formula & space group & case & theory & remark & result & experiment \\
\hline
FeTiHf & Imma & - & r²SCAN & - & logarithmic derivative of the magnetic moment with respect to volume 2.54; B 121 GPa & - \\
VNiTlBr6 & C2 & - & r2SCAN+U+rVV10 & - & energy above the ground-state hull 45 meV atom⁻¹; mass density 4.88 g/cc; heat of formation with spin-orbit effects included -0.838 eV atom⁻¹ & - \\
cadmium chromate (CdCrO4) & Cmcm & - & r²SCAN & - & energy above the ground-state hull 0.0 meV atom⁻¹; E_coh per atom 4.36 eV atom⁻¹; mass density 4.41 g/cc & density = 4.5 g/cm³ (orthorhombic, 298 K) \\
Al8Cr4Sm & I4/mmm & - & r²SCAN & - & mass density 4.47 g/cc; energy above the convex hull of competing phases -1 meV atom⁻¹; DOS(EF) 0.27 per eV per atom & - \\
Nd2NiO4 & P42/ncm & - & r2SCAN+U & - & me* (DOS) 0.66 m0; electron effective density of states (Nc) at 300 K 1.3e+19 cm⁻³; E(next same-spin CB) − E(lowest CB) 0.29 eV; hole mass 1.2 m0; hole density-of-states effective mass 4.8 m0; effective DOS Nv (T = 300 K) 2.6e+20 cm⁻³ & - \\
In2MnSeS3 & P1 & - & r2SCAN+rVV10 & - & average Mn Bader charge 1.19 e; average In Bader charge 1.28 e; average Se Bader charge -0.82 e; average S Bader charge -0.97 e & - \\
Cs2(O2)(OH) & Fmmm & - & r²SCAN & - & energy above the ground-state hull 33 meV atom⁻¹; E_coh per atom 3.18 eV atom⁻¹; mass density 4.24 g/cc & - \\
TaSrNO2 & Ima2 & - & PET-OMAD-S (machine-learned potential) & - & lowest Γ-point phonon frequency excluding acoustic modes (imaginary reported as negative) -62.10 cm^-1 & - \\
C12H22Co5O14 & P-1 & - & r2SCAN+rVV10 & - & net magnetic moment μ 0.1 Bohr magnetons per atom & - \\
Hf0.233Zr0.767C & Fm-3m & random alloy & r²SCAN & - & heat of formation -1.0 eV atom⁻¹ & - \\
hexagonal tungsten trioxide & P6/mmm & negative charge carriers (e⁻) & HSE06 + spin-orbit coupling & - & highest power factor normalised by the relaxation time at 300 K 18 ×10¹⁰ W/(m K² s); highest power factor normalised by the relaxation time at 600 K 40 ×10¹⁰ W/(m K² s); highest power factor normalised by the relaxation time at 900 K 59 ×10¹⁰ W/(m K² s) & - \\
NaCl-type yttrium antimonide & - & - & HSE06+D3 & - & heat of formation -1.4 eV atom⁻¹ & formation enthalpy = -249.3 kJ/mol (powder, high-temperature direct synthesis calorimetry) \\
Ag2HgSnS4 & I-42m & - & r2SCAN + spin-orbit coupling & The undoped crystal's own electrons and holes change the coefficient by 10 μV/K or more up to 10¹⁹ per cm³ at 600 K and up to 10²⁰ at 900 K, and the second set's often at heavier doping and lower temperature too. Those values, of which some even have their sign reversed, hang on the gap, and on giving electrons and holes the same relaxation time. r2SCAN usually makes a gap too narrow. HSE06 gives these bands a gap of 0.96 eV & intrinsic carrier conc. (T = 300 K) 1.7e+16 cm⁻³; intrinsic carrier conc. (T = 600 K) 9.6e+17 cm⁻³; intrinsic carrier conc. (T = 900 K) 5.3e+18 cm⁻³ & - \\
Ca2GaGe & Amm2 & - & r²SCAN & - & real part of the dielectric function at 633 nm 9.3; absorptive part ε2 of the complex permittivity for 633 nm light 21 & - \\
NpPaLi2N4 & I-4m2 & - & r²SCAN & - & in-plane (ab) electron effective mass 3.9 m0; me* along c 33 m0 & - \\
C12H20N12Na2NiO18 & P-1 & - & r2SCAN+rVV10 & - & hydrostatic pressure coefficient of the energy gap 59.2 meV/GPa; computed ∂Eg/∂(ln V) -1.65 eV; computed hydrostatic deformation potential of the lowest direct gap (dE/d ln V) -1.67 eV; B 27.8 GPa & - \\